Formula & Space group & System & Functional & Result & experiment \\
\hline
orthorhombic AlAs3Ga2 & Imm2 & +1.6% strain along the [010] axis, no transverse cell relaxation & HSE06@PBE & calculated E_g^dir 1.460 eV & - \\
KI & Fm-3m & - & DFT (PBEsol) & a 7.014 Å; mass density 3.196 g cm⁻³; ⟨d_NN⟩ 3.507 Å; mean interatomic distance between iodine and its 6 nearest neighbouring atoms 3.507 Å & a = 7.066 Å (single crystal, 298 K, grown from aqueous solution at 1 g), density 3.128 g/cm³ (cubic, single crystal, 300 K) \\
tetragonal CsMnO4V & I-4 & - & r²SCAN+U & calculated min. direct gap 3.10 eV & - \\
LuCo3Be2 & P6/mmm & - & r2SCAN meta-GGA & mass density 8.45 g cm⁻³; formation energy ΔE_cp relative to the most competing phases -4 meV per atom; E_coh per atom 4.58 eV/atom; N(E_F) 0.42 per eV per atom & - \\
tetragonal Ir5Ni2Ta2Te & I4/mmm & - & a learned potential, which relaxed it where DFT didn't & volume from machine-learning force field relaxation without DFT refinement 15.62 Å³/atom; formation energy after relaxation with a machine-learned potential only -0.505 eV/atom; ML-predicted energy above hull at the ML-relaxed geometry 67 meV per atom & - \\
CoPO4 & P3121 & - & r2SCAN meta-GGA & mass density 3.16 g cm⁻³; formation energy ΔE_cp relative to the most competing phases 42 meV per atom; E_coh per atom 5.09 eV/atom & - \\
orthorhombic O6PbPt2 & Pmn2_1 & without spin polarization & r2SCAN meta-GGA & calculated bandgap 1.30 eV & - \\
triclinic Br12Hg5Te2 & P1 & - & r²SCAN+rVV10 & mass density 5.86 g cm⁻³; formation energy ΔE_cp relative to the most competing phases 30 meV per atom & - \\
Na3Ba3Bi2Sb & P-62m & - & r²SCAN+rVV10 & formation energy per atom -1.00 eV/atom & - \\
InGa2P3 & I-4m2 & - & PET-OMAD-S (machine-learned potential) & bulk modulus K 72 GPa & - \\
hexagonal ILiO3 & - & - & r2SCAN meta-GGA & calculated E_g^dir 3.900 eV & - \\
orthorhombic Ba2Ge & Pnma & - & r2SCAN meta-GGA & net spin moment 0.00 Bohr magnetons per atom & - \\
trigonal Ge2Pb3Sn & P3m1 & - & WC & calculated bandgap 0.00 eV & - \\
hexagonal CNbRuTa & P-6m2 & - & PET-MAD-S 1.6 (machine-learned potential) & lowest Γ-point phonon frequency excluding acoustic modes (imaginary reported as negative) 34.62 cm^-1 & - \\
triclinic Al2BeO6Ti & P-1 & - & r2SCAN meta-GGA & modulus of rigidity 142.6 GPa; E-modulus 354 GPa & - \\
B2 RuTi & Pm-3m & - & r2SCAN meta-GGA & DOS within ~0.2 eV of E_F 0.239 states/eV per atom; Fermi-surface average of v_F 6.696 10⁵ m/s; direction-averaged Drude plasma frequency 4.707 eV; direction-averaged ρλ 16.58 10⁻¹⁶ Ω m² & - \\
orthorhombic RbF·H2O & Pnma & - & r²SCAN+rVV10 & mass density 3.04 g cm⁻³; formation energy ΔE_cp relative to the most competing phases -25 meV per atom; E_coh per atom 3.68 eV/atom & - \\
trigonal AlP2Sb & P3m1 & - & PET-OMAD-S (machine-learned potential) & volume 25.2 Å³/atom & - \\
rhombohedral CaCl6NaY & R3 & - & r²SCAN+rVV10 & mass density 2.44 g cm⁻³; formation energy ΔE_cp relative to the most competing phases 29 meV per atom; E_coh per atom 4.32 eV/atom & - \\
monoclinic CoGeNi3Si3 & Pm & - & DFT (PBEsol) & lowest Γ-point phonon frequency excluding acoustic modes (imaginary reported as negative) 138.6 cm^-1 & - \\
trigonal CCl2Dy2 & P-3m1 & temperature: 300 & r²SCAN+rVV10 & κ_lat along the highest-conductivity axis (T = 300 K, r2SCAN+rVV10) 11.3 W/mK; isotope-pure κ_ph at T = 300 K, averaged over directions (BTE, r2SCAN) 8.21 W/mK; four-phonon contribution to the total scattering rate of heat-carrying phonons at 300 K (BTE, r2SCAN) 5 %; mean free path above which phonons carry half of the heat at 300 K (Boltzmann transport, r²SCAN) 49.8 nm & - \\
orthorhombic BN & Fmm2 & - & rev-vdW-DF2 & volume 9.0 Å³/atom & BN (F-43m): volume 5.91 Å³/atom (diffraction) \\
rock-salt CsI & - & - & DFT (PBEsol) & a 7.646 Å; mass density 3.861 g cm⁻³; ⟨d_NN⟩ 3.823 Å & a = 7.66 Å (β, rock-salt); CsI (cubic, Pm-3m): density 4.51 g/cm³ (298 K) \\
CuNbO3F & P-1 & - & r2SCAN meta-GGA & mass density 4.95 g cm⁻³; E_coh per atom 5.58 eV/atom & - \\